Simulation summary

[PBEsol+SOC] O3 Ru1 Sb1 (space group No. 161): theoretical bandgap energy = 0.00 eV
[PET-OMat-S+D3(BJ) (machine-learned potential)] sodium octafluorotantalate (space group No. 15), +1% biaxial strain in the (100) plane: atomic volume = 12.6 A^3/atom [experimental value: unstrained Na3TaF8 (C2/c): volume 12.42 Å³/atom (diffraction)]
[r2SCAN] Cu2 Hf3 Ir1 (space group No. 164): Hf 5d orbital occupancy per atom = 3.1, centroid of the occupied Hf 5d PDOS (EF = 0) = -2.77 eV, Ir 5d orbital occupancy per atom = 7.9, centroid of the occupied Ir 5d PDOS (EF = 0) = -3.75 eV, Cu 3d orbital occupancy per atom = 9.6, centroid of the occupied Cu 3d PDOS (EF = 0) = -3.55 eV
[r2SCAN+rVV10] Hf2 In1 Nb1 (001) (space group No. 123): surface formation energy = 1.76 J/m^2
[r2SCAN] Ge1 Hf3 N1 (space group No. 63) (remark: metallic, and in good metals electrons carry most of the heat): electronic contribution to the thermal conductivity at 300 K (Wiedemann–Franz law) = 21 W m⁻¹ K⁻¹, bulk-to-shear modulus ratio = 1.77, longitudinal speed of sound = 4.98 km/s, vt = 2.83 km/s, vm = 3.14 km/s, Debye temperature TD = 370 K, amorphous limit of the lattice thermal conductivity = 0.93 W m⁻¹ K⁻¹
[r2SCAN] Nb2InC MAX phase (space group P63/mmc): room-temperature resistivity = 24.0 μΩ cm
[LDA] ordered ZnS0.625Te0.375 (space group No. 156) (remark: doubtful: it includes the strain energy of another functional's geometry): E_f = -0.52 eV/atom
[r2SCAN] Pb3 Ti13 (space group No. 25): density = 6.98 g/cc, decomposition energy (negative if stable) = 31 meV atom⁻¹, E_coh = 4.42 eV/atom, DOS at the Fermi level = 0.77 per eV per atom